Values from experiment

Cu3P4H8N2O12F4 (P21/c, Z = 2, 120 K, diffraction) | measured | unit cell volume 674.8 Å³